formula, symmetry, system, experiment, functional, remark, result
CoPt5Fe2, I4/mmm, -, -, r2SCAN, -, lowest optical phonon at the zone centre (negative if imaginary) 58.12 cm⁻¹
wurtzite boron monophosphide, -, -1.6% uniaxial strain along [11-20], -, GFN1-xTB (tight binding), -, lowest optical phonon at the zone centre (negative if imaginary) 191.3 cm⁻¹
WC-type NbN, P-6m2, +4.5% shear strain between [11-20] and [1-100], -, r2SCAN, -, lowest optical phonon at the zone centre (negative if imaginary) 512.5 cm⁻¹
Ta2CoRu5, I4/mmm, at 1.5 GPa, -, HSE06, -, lowest optical phonon at the zone centre (negative if imaginary) 72.60 cm⁻¹
aluminium nitride (AlN), P4_2/mnm, -, "AlN (P63mc): thermal conductivity 170 W/(m K) (manufacturer's data), thermal conductivity 285 W/(m K) (295 K); AlN (phase not stated): thermal conductivity 185 W/(m K) (ceramic, sintered with 5% YF3, yttrium aluminate second phase)", r2SCAN, -, lowest optical phonon at the zone centre (negative if imaginary) 129.8 cm⁻¹; mean lattice thermal conductivity at 300 K 247.5 W/(m K); lattice thermal conductivity across the c axis at 300 K 213.0 W/(m K); lattice thermal conductivity along the c axis at 300 K 316.6 W/(m K); mean lattice thermal conductivity at 300 K with a single isotope of each element 247.8 W/(m K)
Mn3Si4, I4/mmm, -, -, PBEsol, -, lowest optical phonon at the zone centre (negative if imaginary) 92.20 cm⁻¹
Au5Sn, R32, "+1.5% uniaxial strain along [0001], other dimensions held", -, CHGNet 0.3.0 (machine-learned potential), -, lowest optical phonon at the zone centre (negative if imaginary) -37.38 cm⁻¹
elemental ruthenium (Ru), -, +0.8% biaxial strain in the (0001) plane, -, r2SCAN, -, lowest optical phonon at the zone centre (negative if imaginary) 198.5 cm⁻¹
α-lanthanum carbide, -, -, -, PBEsol, -, lowest optical phonon at the zone centre (negative if imaginary) 288.1 cm⁻¹
CaRhCu4, F-43m, -, -, PBEsol, -, lowest optical phonon at the zone centre (negative if imaginary) 101.8 cm⁻¹; electron-phonon coupling constant λ 0.202; electrons' mean free path at 300 K 7.933 nm
TiNbMoAl, P4mm, +3.6% shear strain between [001] and [110], -, PBEsol, -, lowest optical phonon at the zone centre (negative if imaginary) 155.8 cm⁻¹
Rb2NaNbO4, I-42m, -, -, HSE06, -, lowest optical phonon at the zone centre (negative if imaginary) 67.42 cm⁻¹
RuRh4Ga5, P4/mmm, -, -, r2SCAN, doubtful, lowest optical phonon at the zone centre (negative if imaginary) 55.36 cm⁻¹
In2Al2PAs3, R3m, +3.38% shear strain between [1-100] and [11-20], -, PET-OMat-S+D3(BJ) (machine-learned potential), -, lowest optical phonon at the zone centre (negative if imaginary) 37.97 cm⁻¹
Ta8AlGaGe2, P422, -, -, r2SCAN, -, lowest optical phonon at the zone centre (negative if imaginary) 95.17 cm⁻¹
Hg2Al, P2_1/m, on the lattice of Ag2Al, -, HSE06, -, lowest optical phonon at the zone centre (negative if imaginary) 36.86 cm⁻¹
ZrTi4Te10, P-3m1, -, -, rVV10, -, lowest optical phonon at the zone centre (negative if imaginary) 14.99 cm⁻¹
α′-Ag3In, Pm-3m, -, -, PBEsol+SOC, -, lowest optical phonon at the zone centre (negative if imaginary) 97.61 cm⁻¹
AgCuSi, F-43m, -, -, SevenNet-l3i5 (machine-learned potential), -, lowest optical phonon at the zone centre (negative if imaginary) 119.6 cm⁻¹
BaSr3Sn4O12, P4/mmm, -, -, PBEsol, -, lowest optical phonon at the zone centre (negative if imaginary) 49.68 cm⁻¹; mean electronic relative permittivity 4.475; long-wavelength refractive index (mean over directions) 2.115; birefringence (extraordinary less ordinary index) -0.003
ScCuSnS3, P2_1/m, -, -, PBEsol, -, lowest optical phonon at the zone centre (negative if imaginary) 34.10 cm⁻¹
In2O3, C2/m, -, -, HSE06, -, lowest optical phonon at the zone centre (negative if imaginary) 59.41 cm⁻¹
Zr2Ti2SnSb, I4mm, on the lattice of Zr2Ti2BiSb, -, PET-OMAD-S (machine-learned potential), -, lowest optical phonon at the zone centre (negative if imaginary) 82.26 cm⁻¹
PtTe5, P2/m, +1.12% shear strain between [010] and [100], -, PBEsol, -, lowest optical phonon at the zone centre (negative if imaginary) 54.45 cm⁻¹
Ca2AuCuP2, P-6m2, -0.5% biaxial strain in the (10-10) plane, -, SevenNet-0 (machine-learned potential), -, lowest optical phonon at the zone centre (negative if imaginary) 33.48 cm⁻¹
NbAsS, Immm, +1.5% uniaxial strain along [001], -, SevenNet-0 (machine-learned potential), -, lowest optical phonon at the zone centre (negative if imaginary) 63.23 cm⁻¹
SrZn2P2, I4/mmm, -, -, HSE06, -, lowest optical phonon at the zone centre (negative if imaginary) 66.96 cm⁻¹
InGaSSe2, Cc, -1% biaxial strain in the (010) plane, -, PBEsol, -, lowest optical phonon at the zone centre (negative if imaginary) 46.20 cm⁻¹
Be2Si2PAs3, C2, -, -, PBEsol, -, lowest optical phonon at the zone centre (negative if imaginary) 124.4 cm⁻¹
pyrite-type zinc dioxide, -, "-4.5% biaxial strain in the (001) plane, other dimensions held", -, PBEsol, -, lowest optical phonon at the zone centre (negative if imaginary) 113.6 cm⁻¹; mean electronic relative permittivity 4.209; long-wavelength refractive index (mean over directions) 2.052
MoSiGe, P3_212, +1.5% biaxial strain in the (0001) plane, -, rev-vdW-DF2, -, lowest optical phonon at the zone centre (negative if imaginary) 138.2 cm⁻¹
Cs3AuI2, I4/mmm, -, -, r2SCAN, -, lowest optical phonon at the zone centre (negative if imaginary) 15.23 cm⁻¹